Simulation summary

magnesium zinc phosphide Mg2ZnP2 in P3m1, no. 156 / HSEsol / volume 18.0 A^3/atom
potassium tin oxide K2Sn2O3 in I2_13, no. 199 / r²SCAN / volume 20.9 A^3/atom [experimental value: K2Sn2O3 (R-3m): volume 21.28 Å³/atom (diffraction)]